Simulation summary

Mg3SSeTe [Imm2]
functional: PBEsol
ε_s: 7.5

Sb₂TeSe₂ [P-3m1, No. 164]
functional: r²SCAN+rVV10
ε_s: 169.9

GaAl₂P₃ [P3m1, No. 156], ε_biax = -2.4% in the (0001) plane
functional: LDA
ε_s: 10.9

Sn3O4 [C2/m]
functional: r²SCAN+rVV10
ε_s: 11.6

2H-SnS₂ [P-3m1, No. 164], at a pressure of 1.5 GPa
functional: PBE+D3(BJ)
ε_s: 16.2
lab value: SnS2 (P-3m1) at ambient pressure: static permittivity = 17.8 (in the basal plane)

Zn₂GaAl₃O₈ [R-3m, No. 166]
functional: PBEsol
ε_s: 9.4

zinc blende BP [F-43m, No. 216]
functional: PBE+D3
ε_s: 9.3
lab value: static permittivity = 11

CsBaI3 [P4/nmm]
functional: r²SCAN+rVV10
ε_s: 7.9

K2NiF4-type Ba₂ZrS₄
functional: r2SCAN
ε_s: 40.6

Pb₂PoSe [R-3m, No. 166]
functional: r²SCAN+rVV10
ε_s: 472.5

SiC7 [P-43m], +2% biaxial strain in the (001) plane
functional: PBEsol
ε_s: 7.2

rutile-type MgF₂, ε_biax = +1.6% in the (001) plane
functional: PBE
ε_s: 5.5
lab value: unstrained MgF2 (P42/mnm): static permittivity = 5 (bulk value)

Hg₃PbF₈ [Pm-3m, No. 221]
functional: PBEsol
ε_s: 13.4

ZnBeS₂ [Pmc2₁, No. 26]
functional: r2SCAN
ε_s: 7.9

layered hexagonal AlN [P63/mmc]
functional: PBE
ε_s: 29.1
lab value: AlN (P63mc): static permittivity = 8.9

Ga₃AlN₄ [P-43m, No. 215], +1% [111] uniaxial strain
functional: PBE
ε_s: 10.4